First-principles data

| compound | space group | case | lab value | functional | remark | result |
|---|---|---|---|---|---|---|
| C9H19BN4O5 | Cc | - | - | r²SCAN+rVV10 | - | number of electrons in occupied 2p states per C atom 2.7; centre of gravity of the occupied C 2p states with respect to the top of the valence band -5.76 eV; number of electrons in occupied 1s states per H atom 0.6; centre of gravity of the occupied H 1s states with respect to the top of the valence band -5.95 eV; number of electrons in occupied 2p states per B atom 1.0; centre of gravity of the occupied B 2p states with respect to the top of the valence band -6.33 eV |
| CsErS2 | R-3m | under biaxial strain of -1.2% in the (0001) plane | - | DFT (r2SCAN) | - | magnetic moment per atom 0.75 Bohr magnetons per atom |
| InSbS3 | Pnma | point defect Te_Sb | - | r²SCAN+rVV10 with HSE06 band edges | - | zero-phonon line for hole capture in charge state 0 1.42 eV; Franck-Condon shift dFC for capture of a hole by a center of charge 0 0.74 eV; average phonon energy for hole capture in charge state 0 17 meV; lower bound on the Huang–Rhys factor S for hole capture in charge state 0 42.9; classical barrier ΔEb for non-radiative hole capture in the 0 charge state 0.15 eV; emission peak energy for radiative hole capture in charge state 0 0.68 eV |
| Hg2ZnSeTe2 | Cm | - | - | r²SCAN+rVV10 | - | cell volume per atom 30.4 Å^3/atom |
| Cr2PdPt6 | C2/m | - | - | DFT (r2SCAN) | - | second-order elastic constant C11 305 GPa; second-order elastic constant C12 184 GPa; second-order elastic constant C13 169 GPa; second-order elastic constant C22 311 GPa; second-order elastic constant C23 193 GPa; second-order elastic constant C33 318 GPa |
| In2Sb4N3P3 | P3m1 | - | - | hybrid DFT (HSE06) | doubtful: it includes the strain energy of another functional's geometry | enthalpy of formation 0.45 eV atom⁻¹ |
| C6H5NO5S | P-1 | - | volume = 10.46 Å³/atom (293 K, diffraction) | r²SCAN+rVV10 | - | cell volume per atom 9.9 Å^3/atom |
| Zr6InAl | Pm-3 | - | - | DFT (r2SCAN) | - | absorptive part of the interband relative permittivity at 3 eV 11; absorptive part of the interband relative permittivity at 5 eV 7.0 |
| MnPdGa | I4mm | - | - | DFT (r2SCAN) | - | cell volume per atom 15.0 Å^3/atom |
| calcite-type indium(III) borate | R-3c | point defect Ge_B | - | hybrid DFT (HSE06) | - | (+1/0) CTL above the VBM 4.01 eV; (+1/0) CTL below the CBM 0.69 eV; (0/-1) CTL above the VBM 4.09 eV; (0/-1) CTL below the CBM 0.61 eV |
| MgAg2Ga3 | Pmc2_1 | - | - | DFT (r2SCAN) | - | absorptive part of the interband relative permittivity at 0.5 eV 146; absorptive part of the interband relative permittivity at 0.75 eV 87; absorptive part of the interband relative permittivity at 1 eV 61; absorptive part of the interband relative permittivity at 1.25 eV 61; absorptive part of the interband relative permittivity at 1.5 eV 45; absorptive part of the interband relative permittivity at 2 eV 25 |
| (10-11)-oriented hexagonal hafnium diboride surface | - | 10.6 Å slab | HfB2 (P6/mmm): work function = 3.83 eV | DFT (r2SCAN) | - | work function 4.28 eV |
| HfZrO4 | P21/m | - | - | DFT (LDA) | - | calculated direct band gap 4.512 eV |
| Nd2Cu2O2SeS | P4mm | - | - | DFT (r2SCAN) | - | VB1–VB2 splitting 0.00 eV |
| KBaP | F-43m | - | - | PET-MAD-S 1.6 (machine-learned potential) | - | bulk modulus 26 GPa |
| RbPbYCl6 | P-31c | - | - | r²SCAN+rVV10 | - | cell volume per atom 33.6 Å^3/atom |